Q: What volume of the unit cell has been measured for NaZnP2HO7 (P-1, Z = 2, diffraction)?
A: 258 Å³.

Q: What volume of the unit cell has been measured for AgBi3S5 (C2/m, 36 atoms per cell, 293 K, diffraction)?
A: 884.3 Å³.

Task: give the experimental result for Cs (cI2, Im-3m, 2 atoms per cell, 298 K).
Answer: volume of the unit cell 231.6 Å³

Task: give the experimental result for Hg3H4S2O11 (C2/c, Z = 4, diffraction).
Answer: volume of the unit cell 912.9 Å³

Task: give the experimental result for GaN (hexagonal, P63mc, Z = 2).
Answer: volume of the unit cell 45.24 Å³

Q: What volume of the unit cell has been measured for C6H15O4N (C2, Z = 4, 173 K, diffraction)?
A: 856.6 Å³.

Task: give the experimental result for CuCrSe2 (R3m, hexagonal axes, Z = 3, powder X-ray diffraction).
Answer: volume of the unit cell 226.9 Å³

Q: What volume of the unit cell has been measured for RbBr (NaCl structure, Fm-3m, 8 atoms per cell, x-ray diffraction)?
A: 324 Å³.